We ran MS-PBEl on ZrTiO4 (C2) (-3% biaxial strain in the (001) plane) and found that its strain energy is 17.08 meV per atom and its average in-plane stress (σxx + σyy)/2 (tensile > 0) is -7.387 GPa.
When Sr3AlO (Pm-3m) is calculated with r2SCAN meta-GGA, the D_calc is 3.680 g/cm³, the mean NN distance is 2.798 Å, the a is 5.167 Å and the mean bond length between the Sr site and its 2 nearest neighbours is 2.584 Å.
We ran r2SCAN meta-GGA on Cu₂Si (P6̄2m) and found that its optical absorption per unit volume of a small spherical particle in water between 400 and 700 nm is 12 μm²/μm³ and its optical absorption per unit volume of a small spherical particle in water between 700 and 1350 nm is 4.2 μm²/μm³.
When C2I4O2Pt2 (C2/c) (+1.6% biaxial strain in the (010) plane) is calculated with HSE06+D3(BJ), the computed minimum direct energy gap is 2.624 eV.
When Y₂Sb (P4/nmm) is calculated with r2SCAN meta-GGA, the product of resistivity and electron mean free path along the c direction is 103.4 10⁻¹⁶ Ω m².
We ran r2SCAN meta-GGA on NbCuTe₂ (P6₃mc) and found that its elastic shear modulus is 38 GPa and its Young's modulus (Y) is 98 GPa.
We ran r2SCAN meta-GGA on CeTh3S8 (I4/mmm) and found that its average electron effective mass is 14.00 m₀.
When Na₄AsO₅H (Pnma) is calculated with G0W0@r2SCAN, the computed G0W0 band gap is 7.41 eV.
When CTe₂ (P4₂/mnm) (at p = 0.5 GPa) is calculated with PBEsol+D3(BJ), the computed band gap is 0.00 eV.
We ran r2SCAN with HSE06 band edges on largely disordered PtZr deposited on amorphous ZrO₂, with 2 interfacial O atoms per nm² (remark: a learned potential made the glass; doubtful) and found that its Schottky barrier to the valence band is 4.204 eV.
We ran r2SCAN meta-GGA on SrRh2Ga2 (Fddd) and found that its C44 is 34.8 GPa, its C55 is 39.2 GPa and its C66 is 30.3 GPa.
We ran r2SCAN meta-GGA on migration of the calcium interstitial in 4H-SiC (2+ charge state) (remark: this method missed its lab check) and found that its activation energy for migration in the (0 0 1) plane is 2.72 eV.
When Ga₅Pt₂ (C2/c) is calculated with r2SCAN meta-GGA, the mean Bader charge on platinum atoms is -1.24 e and the mean Bader charge on gallium atoms is 0.50 e.
When Ir₃Rh (Cmmm) is calculated with BEEF-vdW, the atomic volume is 14.5 A^3/atom.
We ran r2SCAN+rVV10 on BiAgNaRb (P2₁/m) and found that its energy above hull (E_hull) is 13 meV per atom, its cohesive energy Ec is 2.28 eV/atom, its D_calc is 5.48 g/cm³ and its spin-orbit-corrected formation energy per atom is -0.348 eV/atom.
We ran HISS on beta-MoAg₂O₄ (geometry: r2SCAN) and found that its computed band gap is 4.41 eV. As measured, it has an optical gap of 3.38 eV (the highest of five samples, the lowest being 3.30 eV, at an unstated temperature, by diffuse reflectance, on a powder).